Computed values

1. γ-Ni2SiO4: r2SCAN+U phonon entropy Sph(50 K) 2.1 J/(mol K), phonon entropy Sph(100 K) 16.1 J/(mol K), phonon entropy Sph(200 K) 58.8 J/(mol K), phonon entropy Sph(298 K) 100.8 J/(mol K), phonon entropy Sph(600 K) 199.5 J/(mol K), phonon entropy Sph(1000 K) 282.8 J/(mol K); vs expt.: Ni2SiO4 (olivine, Pnma): standard entropy 128 J/(mol K) (298 K, adiabatic calorimetry)
2. amorphous Hf40Zr35Al25 oxide: r2SCAN+rVV10 (remark: a learned potential made the glass) lattice vibrational entropy at room temperature 2.20 k_B per atom, phonon zero-point energy 72.7 meV per atom
3. PdO2F5 (space group P1, No. 1), at 1.5 GPa: PBEsol+DMFT electronic specific heat coefficient Cel/T 37.384 mJ/(mol K²)
4. MgTiIrGa (space group F-43m, No. 216): r²SCAN phonon entropy Sph(50 K) 16.0 J/(mol K), phonon entropy Sph(100 K) 45.2 J/(mol K), phonon entropy Sph(200 K) 94.4 J/(mol K), phonon entropy Sph(298 K) 129.2 J/(mol K), phonon entropy Sph(600 K) 196.0 J/(mol K), phonon entropy Sph(1000 K) 246.0 J/(mol K)
5. Mg3NF3 (space group Pm-3m, No. 221): r²SCAN frequency of the lowest Γ-point optical mode (negative values denote imaginary frequencies) 199.3 1/cm, directionally averaged linear coefficient of thermal expansion (CTE) at room temperature 12.15 ppm/K, Grüneisen parameter at room temperature 1.442, Cp at room temperature 140.28 J/(mol K), entropy S at T = 298.15 K 124.74 J/(mol K)
6. MgCdO2 (space group R-3m, No. 166): PET-OMAD-S (machine-learned potential) entropy S at T = 298.15 K 85.88 J/(mol K)
7. SrAu5 (space group R32, No. 155): r²SCAN E_above_hull 175 meV per atom, atomization energy per atom 3.46 eV/atom, D(EF) 0.26 per eV per atom, band value of the electronic specific heat coefficient 3.60 mJ/(mol K²), mass per unit volume 13.41 g/cc, spin-orbit-corrected formation energy per atom -0.293 eV/atom
8. Ni2AuCuIn2 (space group P3m1, No. 156): PBEsol+DMFT electronic specific heat coefficient Cel/T 8.004 mJ/(mol K²)
9. ZrTi2NiPd3As4 (space group Pm): r²SCAN E_above_hull 27 meV per atom, atomization energy per atom 4.74 eV/atom, D(EF) 0.18 per eV per atom, band value of the electronic specific heat coefficient 4.7 mJ/(mol K²), mass per unit volume 7.85 g/cc
10. Nb4CuTe8 (space group F-43m, No. 216): PBEsol+DMFT electronic specific heat coefficient Cel/T 34.28 mJ/(mol K²)
11. SrCu2(TeO3)2Cl2 (space group P21, No. 4): r²SCAN phonon entropy Sph(50 K) 38 J/(mol K), phonon entropy Sph(100 K) 114 J/(mol K), phonon entropy Sph(200 K) 247 J/(mol K), phonon entropy Sph(298 K) 346 J/(mol K), phonon entropy Sph(600 K) 547 J/(mol K), phonon entropy Sph(1000 K) 707 J/(mol K)
12. Y2NiPt (space group Pmn21, No. 31): r²SCAN E_above_hull 0.0 meV per atom, atomization energy per atom 5.51 eV/atom, D(EF) 0.66 per eV per atom, band value of the electronic specific heat coefficient 6.24 mJ/(mol K²), mass per unit volume 8.46 g/cc, spin-orbit-corrected formation energy per atom -0.860 eV/atom
13. Hf2PdPt3 (space group Pmc21, No. 26): r²SCAN E_above_hull 51 meV per atom, atomization energy per atom 6.72 eV/atom, D(EF) 0.30 per eV per atom, band value of the electronic specific heat coefficient 4.20 mJ/(mol K²), mass per unit volume 17.27 g/cc, spin-orbit-corrected formation energy per atom -1.060 eV/atom
14. SrPdIn2 (space group Cmcm): r²SCAN equilibrium volume at room temperature 25.14 A^3/atom, crystal density (300 K) 7.00 g/cc, B_static 48 GPa, B(0 K) 47 GPa, B(300 K) 44 GPa, isobaric heat capacity at room temperature 101.2 J/(mol K)
15. Ni6RhPt3 (space group P21/m): r²SCAN E_above_hull 46 meV per atom, atomization energy per atom 5.09 eV/atom, D(EF) 1.03 per eV per atom, band value of the electronic specific heat coefficient 24.3 mJ/(mol K²), mass per unit volume 13.78 g/cc, spin-orbit-corrected formation energy per atom -0.043 eV/atom
16. LaPd4Al (space group Cmmm): PBEsol+DMFT electronic specific heat coefficient Cel/T 3.888 mJ/(mol K²)
17. Y3In2Al (space group P4/mmm): r²SCAN E_above_hull 56 meV per atom, atomization energy per atom 4.00 eV/atom, D(EF) 0.43 per eV per atom, band value of the electronic specific heat coefficient 6.00 mJ/(mol K²), mass per unit volume 5.70 g/cc
18. GaO (space group P41212, No. 92): r²SCAN equilibrium volume at room temperature 16.11 A^3/atom, crystal density (300 K) 4.42 g/cc, B_static 98 GPa, B(0 K) 97 GPa, B(300 K) 97 GPa, isobaric heat capacity at room temperature 39.0 J/(mol K)
19. Cu3O2(AsF6) (space group C2/m, No. 12): r2SCAN+rVV10 E_above_hull 166 meV per atom, atomization energy per atom 3.77 eV/atom, D(EF) 0.24 per eV per atom, band value of the electronic specific heat coefficient 6.7 mJ/(mol K²), mass per unit volume 4.17 g/cc
20. Ti3Nb3Pt2 (space group R32): r²SCAN E_above_hull 0.0 meV per atom, atomization energy per atom 6.21 eV/atom, D(EF) 0.53 per eV per atom, band value of the electronic specific heat coefficient 10.00 mJ/(mol K²), mass per unit volume 10.21 g/cc, spin-orbit-corrected formation energy per atom -0.634 eV/atom
21. RbSn4S8 (space group C2/m, No. 12): r2SCAN+rVV10 phonon entropy Sph(50 K) 58 J/(mol K), phonon entropy Sph(100 K) 153 J/(mol K), phonon entropy Sph(200 K) 317 J/(mol K), phonon entropy Sph(298 K) 433 J/(mol K), phonon entropy Sph(600 K) 650 J/(mol K), phonon entropy Sph(1000 K) 814 J/(mol K)
22. Cr3N (space group P6322, No. 182): PBEsol+DMFT electronic specific heat coefficient Cel/T 12.504 mJ/(mol K²)
23. LaNi2N4 (space group I41/a, No. 88): PBEsol+DMFT electronic specific heat coefficient Cel/T 8.666 mJ/(mol K²)
24. BaCu3As2 (space group C2/m, No. 12): r²SCAN E_above_hull 6 meV per atom, atomization energy per atom 3.76 eV/atom, D(EF) 0.33 per eV per atom, band value of the electronic specific heat coefficient 4.68 mJ/(mol K²), mass per unit volume 6.82 g/cc